formula & symmetry & case & expt. & theory & computed electronic band gap [eV] \\
\hline
CsK2PuF6 & R3 & - & - & r2SCAN+U & 2.16 \\
Na2Sr(SO4)2 & R-3m & - & - & HSE06 & 7.40 \\
CoTi2WN5 & Pm & no spin & - & r²SCAN & 0.00 \\
trigonal LaScTeO6 & P-31c, no. 163 & - & - & HSE06 & 5.32 \\
tetragonal Sr4Sb2Se & I-42d, no. 122 & - & - & r2SCAN+rVV10 & 1.53 \\
monoclinic LiSrBiS3 & P2_1/m, no. 11 & - & - & HSE06 & 2.54 \\
triclinic Sr2Mg2ZnHg3Si4 & P1, no. 1 & - & - & HSE06 & 0.00 \\
SrCa2PuSe4 & P2/m & - & - & HSE06 & 0.00 \\
Nb2Ag & I4/mmm & - & - & GGA-PBEsol & 0.00 \\
monoclinic RbLuFeS3 & P2_1/m, no. 11 & - & - & HSE06 & 1.91 \\
HfInZn & P4/nmm & - & - & HSE06 & 0.00 \\
cubic Li3PoF & Pm-3m, no. 221 & - & - & HSE06 & 3.11 \\
orthorhombic manganese metasilicate & Pmma, no. 51 & fixed CuSiO3 cell & - & r²SCAN & 1.21 \\
orthorhombic Pt6CuAl5 & Immm, no. 71 & - & - & r²SCAN & 0.00 \\
rhombohedral cesium iodate & R3m, no. 160 & using the r²SCAN-relaxed structure & band gap = 4.2 eV (powder) & CAM-B3LYP & 7.26 \\
MgRuGa & - & (110) film, about 14 Å thick, with Sn for the outermost Ga & - & r²SCAN & 0.00 \\
La4Ni3Ir & Pmm2 & - & - & r²SCAN & 0.00 \\
monoclinic sodium orthothioborate & C2/c, no. 15 & - & - & HSE06 & 3.64 \\
rhombohedral CdAlSbTe & R3m, no. 160 & spin-unpolarized & - & HSE06 & 1.62 \\
tetragonal Na2CuNbS4 & P-42m, no. 111 & - & - & HSE06 & 3.01 \\
cubic Cs2BaMnBr6 & Fm-3m, no. 225 & - & - & HSE06 & 5.03 \\
monoclinic zinc hydrazinecarboxylate & Pc, no. 7 & - & - & r2SCAN+rVV10 & 5.53 \\
monoclinic K3RhCl6 & P2_1/c, no. 14 & - & - & HSE06 & 3.42 \\
triclinic LiMn2TiO6 & P1, no. 1 & - & - & HSE06 & 1.48 \\